{"formula": "Li5AgAs2", "sg": "R3m", "xc": "HSE06", "calculated VBM–CBM gap [eV]": 1.36}
{"formula": "KIrTlH7", "sg": "Cm", "case": "start: HSE06", "xc": "GW (G0W0 from HSE06)", "calculated VBM–CBM gap [eV]": 4.78}
{"formula": "CsZnVO4", "sg": "Pna21", "xc": "HSE06", "calculated VBM–CBM gap [eV]": 5.35}
{"formula": "LaTcB2", "sg": "Amm2", "xc": "r2SCAN+rVV10", "calculated VBM–CBM gap [eV]": 0.00}
{"formula": "K2AuScI6", "sg": "P4/mmm", "xc": "DD-RSH-CAM with spin-orbit coupling", "calculated VBM–CBM gap [eV]": 2.01}
{"formula": "ZnTe", "sg": "F-43m", "case": "+1% uniaxial strain along [111]", "xc": "PBEsol", "calculated VBM–CBM gap [eV]": 1.21, "expt.": "unstrained ZnTe (cubic, F-43m): band gap = 2.26 eV (300 K)"}
{"formula": "GaAlN2", "sg": "P3m1", "xc": "GW (G0W0 from PBE)", "calculated VBM–CBM gap [eV]": 4.49}
{"formula": "cubic Li2S", "case": "(110) in-plane biaxial strain of +1.5%", "xc": "HSE06@PBE", "calculated VBM–CBM gap [eV]": 4.26}
{"formula": "RhAsS", "sg": "Pca21", "case": "start: r²SCAN", "xc": "GW (G0W0 from r2SCAN)", "calculated VBM–CBM gap [eV]": 1.92, "expt.": "RhAsS (phase not stated): band gap = 1.2 eV"}
{"formula": "Zr2TiTe3", "sg": "P63/mmc", "xc": "r2SCAN", "calculated VBM–CBM gap [eV]": 0.00}
{"formula": "TlCdO2Cl", "sg": "P-3m1", "xc": "rev-vdW-DF2", "calculated VBM–CBM gap [eV]": 0.29}
{"formula": "InAl2N3", "sg": "I-4m2", "case": "(001) in-plane biaxial strain of -1.5%", "xc": "optB88-vdW", "calculated VBM–CBM gap [eV]": 1.72}
{"formula": "1T-HfS2", "sg": "P-3m1", "xc": "HSE06", "calculated VBM–CBM gap [eV]": 1.94, "expt.": "band gap = 1.96 eV (n-type)"}
{"formula": "CaSnSiO5", "sg": "C2/c", "xc": "HSE06", "calculated VBM–CBM gap [eV]": 5.41}
{"formula": "β-HGaO2", "sg": "Pmn21", "xc": "GLLB-SC", "calculated VBM–CBM gap [eV]": 5.74, "expt.": "HGaO2 (α, Pnma): optical gap = 5.27 eV (direct allowed transition, sol-gel dip-coated film on quartz, UV-VIS absorption)"}
{"formula": "BaGa2GeSe6", "sg": "P1", "xc": "an optimally tuned hybrid with spin-orbit coupling", "calculated VBM–CBM gap [eV]": 3.18, "expt.": "BaGa2GeSe6 (R3): band gap = 2.38 eV"}
{"formula": "Be2VO3F3", "sg": "C2", "xc": "r2SCAN", "calculated VBM–CBM gap [eV]": 3.42}
{"formula": "LaHfTaO6", "sg": "Cm", "xc": "HSE06", "calculated VBM–CBM gap [eV]": 4.90}
{"formula": "Ga4AsP3", "sg": "I-42m", "xc": "HSE06", "calculated VBM–CBM gap [eV]": 2.07, "expt.": "GaP0.75As0.25 (alloy, F-43m): band gap = 2.12 eV (300 K, indirect, single-crystal epitaxial film, optical measurement)"}
{"formula": "BiNb2Se4", "sg": "R-3m", "xc": "r2SCAN", "calculated VBM–CBM gap [eV]": 0.00}
{"formula": "thortveitite-type Sc2Ge2O7", "xc": "HSE06", "calculated VBM–CBM gap [eV]": 6.37}
{"formula": "TaNbAsP", "sg": "Imm2", "case": "(001) plane strained biaxially by +1.5%, remaining dimensions unchanged", "xc": "vdW-DF", "calculated VBM–CBM gap [eV]": 0.00}
{"formula": "B2PSb", "sg": "P-4m2", "case": "pressurized to 6 GPa", "xc": "PBEsol0", "calculated VBM–CBM gap [eV]": 1.88}
{"formula": "BiTaO4", "sg": "P-1", "xc": "HSE06", "calculated VBM–CBM gap [eV]": 4.27, "expt.": "band gap = 3.06 eV (powder, UV-vis diffuse reflectance)"}